formula & space group & case & method & remark & mean atomic volume [Å3/atom] & experiment \\
\hline
SrCuPb & P6_3/mmc, No. 194 & - & hybrid DFT (HSE06) & doubtful: it relaxed to a cell whose proportions differ from the given one's by over 8% & 28.4 & - \\
3C-SiC & F-43m & -0.5% biaxial strain in the (111) plane & DFT (r2SCAN) & - & 10.2 & unstrained SiC (F-43m): volume = 10.35 Å³/atom (diffraction) \\
BaCu2Se2 & Fddd, No. 70 & - & DFT (r2SCAN) & - & 22.7 & BaCu2Se2 (Pnma): volume = 21.75 Å³/atom (diffraction) \\
CoPtPdSi3 & P4mm & at 20 GPa & DFT (PBEsol) & - & 11.8 & - \\